First-principles data

At the DFT (r2SCAN) level, Zn₂Ga₅Al₂ (Ima2) shows an occupation n_3p per Al atom of 2.1 and a centroid of the occupied Al 3p PDOS (E_F = 0) of -4.29 eV.
According to DFT (r2SCAN), Ta5VFe4 (P4/mmm) has a V-projected spin moment magnitude from a calculation with spin-orbit coupling of 1.04 Bohr magnetons and a total m_s (with SOC) of 2.62 μB per formula unit.
According to DFT (r2SCAN), a neutral vacant Fe site (4-fold site) in inverse spinel NiFe₂O₄ (Imma) (28-atom cell) has an average outward displacement of the defect's nearest neighbors of 0.200 Å and a maximum atomic displacement in the host lattice of 0.284 Å.
According to DFT (r2SCAN), Zr₆P₂N (C2/m) has a hyperbolic bandwidth of 0.00 eV, a CIELAB chroma of 2, a CIELAB lightness of 77, an a* (redness/greenness) of 0.00, a CIE b* of 1 and a lowest plasma energy E_p over electric-field directions of 2.09 eV.
At the DFT (r2SCAN) level, NiScPa₂S₅ (Cmc2₁) shows a magnitude of C_Q(Sc) of 4.43 MHz and a max. NQR freq. (Sc) of 0.900 MHz.
At the DFT (r2SCAN) level, K₄UO₂(PO₄)₂ (P4₂/nmc) shows a single-axis rms displacement u_rms (K, 0 K) of 0.065 Å, a single-axis rms displacement u_rms (U, 0 K) of 0.028 Å, a single-axis rms displacement u_rms (P, 0 K) of 0.046 Å and a single-axis rms displacement u_rms (O, 0 K) of 0.070 Å.
At the r2SCAN+U level, KCu(CO₃)F (Pmc2₁) shows a magnitude of C_Q(Cu) of 87.0 MHz, a max. NQR freq. (Cu) of 44.3 MHz, a C-site V_zz of 2.81 ×10²¹ V/m², an EFG asymmetry (C) of 0.28, a F-site V_zz of 13.5 ×10²¹ V/m² and an EFG asymmetry (F) of 0.21.
At the hybrid DFT (HSE06) level, Sr₂NdCu₂NbO₈ (I4/mcm) shows a clamped-ion dielectric permittivity ε(∞) of 4.78, an index of refraction of 2.19, a n_max − n_min of 0.150, a reflectance in the transparent region below the gap of 0.139 and an electronic dipole polarizability of 23.5 Å³ per formula unit.
At the r2SCAN0 level, Ni₃S₄ (Fd3̄m) shows a ΔH_f of -0.61 eV atom⁻¹. Measurements on it find a formation enthalpy of -301.2 kJ/mol (298 K).
According to DFT-PBEsol, BaSiF6 (Fm-3m) has an atomic volume of 19.4 Å^3/atom. In the lab, BaSiF6 (R-3m) shows a volume of 13.08 Å³/atom (diffraction).
According to DFT-PBEsol, MnRu3Si4 (R3) (remark: the magnetic order is undecided) has a max. atomic moment of 0.66 Bohr magnetons, a spontaneous magnetization of 0.08 T, an absolute DOS spin polarization at E_F of 30 % and an energy by which FM order is favored over the best competing order of 0.0 meV per magnetic atom.
At the r2SCAN+rVV10 level, C₂H₆N₆O₂ (Cc) shows a Bader volume averaged over C sites of 6.6 Å3, a Bader volume averaged over H sites of 2.9 Å3, a Bader volume averaged over O sites of 15.2 Å3 and a Bader volume averaged over N sites of 12.8 Å3.
At the r2SCAN with HSE06 band edges level, N on S's site in CoAsS (Pmn21) (in the growth that favours it most) shows a midgap formation energy of 2.41 eV.
According to r2SCAN with spin–orbit coupling, YAlC (Cmcm) (remark: The undoped crystal's own electrons and holes change the coefficient by 10 μV/K or more up to 10²¹ per cm³ at 300 K, up to 10²¹ at 600 K and up to 10²¹ at 900 K, and the second set's often at heavier doping and lower temperature too. Those values, of which some even have their sign reversed, hang on the overlap, and on giving electrons and holes the same relaxation time. r2SCAN can close a real gap. HSE06 gives these bands no gap) has an undoped conductivity σ along lattice vector a divided by scattering time τ at 300 K of 110 ×10¹⁸ per Ω m s, an undoped conductivity σ along lattice vector a divided by scattering time τ at 600 K of 110 ×10¹⁸ per Ω m s, an undoped conductivity σ along lattice vector a divided by scattering time τ at 900 K of 100 ×10¹⁸ per Ω m s, a b-axis electrical conductivity per relaxation time σ/τ of the undoped material at 300 K of 130 ×10¹⁸ per Ω m s, a b-axis electrical conductivity per relaxation time σ/τ of the undoped material at 600 K of 120 ×10¹⁸ per Ω m s and a b-axis electrical conductivity per relaxation time σ/τ of the undoped material at 900 K of 120 ×10¹⁸ per Ω m s.
According to DFT (r2SCAN), La2CdPtO6 (P21/c) has an atomic volume of 13.7 Å^3/atom.
According to DFT (r2SCAN), Y2Al2Ge3 (C2/m) has an Im ε_inter at ħω = 3 eV of 17 and an Im ε_inter at ħω = 5 eV of 11.
At the r2SCAN with spin–orbit coupling level, electrons in Ga₂Te₅ (I4/m) (remark: The undoped crystal's own electrons and holes change the coefficient by 10 μV/K or more up to 10¹⁸ per cm³ at 900 K, and the second set's often at heavier doping and lower temperature too. Those values hang on the gap, and on giving electrons and holes the same relaxation time. r2SCAN usually makes a gap too narrow. HSE06 gives these bands a gap of 1.44 eV) shows a S (900 K, doping 1e+18 cm⁻³) of -618 μV K⁻¹, a S (900 K, doping 1e+19 cm⁻³) of -451 μV K⁻¹, a S (900 K, doping 1e+20 cm⁻³) of -264 μV K⁻¹ and a S (900 K, doping 1e+21 cm⁻³) of -120 μV K⁻¹.
At the DFT (r2SCAN) level, Ga4SnO7 (Pmn21) shows a specific heat at constant volume at 298 K of 0.442 J g⁻¹ K⁻¹.
At the PBEsol, with HSE06's band energies level, chalcopyrite AgAlS₂ shows a percentage of n-type resistivity due to acoustic-phonon scattering, rounded to the nearest 5% of 5 %, an electron momentum scattering time of 47 fs, a mobility of electrons along the most favourable axis, calculated with full matrix elements of 330 cm² V⁻¹ s⁻¹, a magnitude of the Seebeck coefficient at an electron concentration of 10¹⁸ cm⁻³ in that model of 270 μV K⁻¹, a HSE06 electron DOS effective mass of 0.24 m_0 and an electron mobility perpendicular to the c axis in a tetragonal, trigonal or hexagonal crystal of 320 cm² V⁻¹ s⁻¹.
According to r2SCAN+D4, AuSO4 (I-4) has a calculated VBM–CBM gap of 0.00 eV.
According to r2SCAN with spin–orbit coupling, electrons in C₈H₁₀CdK₂N₂ (C2/c) has a S (300 K, doping 1e+18 cm⁻³) of -673 μV K⁻¹, a S (300 K, doping 1e+19 cm⁻³) of -475 μV K⁻¹, a S (300 K, doping 1e+20 cm⁻³) of -277 μV K⁻¹ and a S (300 K, doping 1e+21 cm⁻³) of -80 μV K⁻¹.
At the DFT (r2SCAN) level, CuSO4 (Pnma) shows a phonon cut-off frequency ν_max of 1275 cm⁻¹, an ω_LO,max at Γ of 1275 cm⁻¹, a DOS-weighted average phonon frequency ω_av of 490 cm⁻¹, an equivalent Debye temperature for the first phonon frequency moment of 939 K, a largest gap in the vibrational density of states (VDOS) of 181 cm⁻¹ and a zero-point vibrational energy of 91.1 meV/atom.
According to DFT (r2SCAN), Fe₃Ir₂Pd (P4/mmm) has a g(E_F) of 0.59 per eV per atom.
At the DFT (r2SCAN) level, Cr2Co3Ir3 (Pm) shows an elastic stiffness C44 of 115 GPa, an elastic stiffness C55 of 120 GPa, an elastic stiffness C66 of 102 GPa, an elastic stiffness C15 of 4.8 GPa, an elastic stiffness C25 of -1.3 GPa and an elastic stiffness C35 of -25.2 GPa.
At the DFT (r2SCAN) level, the crystalline Tc₃Ta/HfO₂ interface, interfacial oxygen 2 nm⁻² (remark: a learned potential made the glass) shows a Φ_m of the separated electrode of 4.827 eV and a rigid work of separation of 3.473 J/m².
According to DFT (r2SCAN), Sr₂CoGaN (P4/mmm) has an occupation n_2p per N atom of 4.5 and a centroid of the occupied N 2p PDOS (E_F = 0) of -3.94 eV.
At the PET-OMAD-S (machine-learned potential) level, Hg₂Zn₄SSe₅ (Cm) shows an atomic volume of 23.8 Å^3/atom.
At the mBEEF level, LuSbTe (I4/mmm) shows a ΔH_f of -1.00 eV atom⁻¹.
According to r2SCAN+rVV10 shifted to the HSE06 gap, C₁₃H₂₀O₆S (P1̄) has an optical absorption edge at 1 μm⁻¹ (direct transitions only) of 6.56 eV, a calculated absorption onset relative to the band gap of 0.03 eV, an optical absorption edge at 10 μm⁻¹ (direct transitions only) of 8.00 eV, a coefficient of direct absorption for 589 nm light of 0.00 per μm and an ideal solar cell efficiency for a 0.5 μm thick absorber with direct absorption only of 0.0 %.
At the r2SCAN+rVV10 level, K₅PdAuO₂ (P4/mmm) shows a density-of-states mass of conduction electrons of 1.3 m_0, a N_c at 300 K of 3.7e+19 cm⁻³, a splitting between the lowest and second-lowest conduction bands of 0.26 eV, an effective mass of holes of 9.9 m_0, an effective hole mass for density of states calculations of 17 m_0 and a hole effective density of states (Nv) at 300 K of 1.7e+21 cm⁻³.
At the DFT (r2SCAN) level, Sc3Cu2Ga3 (Cmcm) shows an incompressibility of 99 GPa.
At the DFT (r2SCAN) level, NiPdGe₂ (P2₁/m) shows a ΔH_f of -0.22 eV atom⁻¹.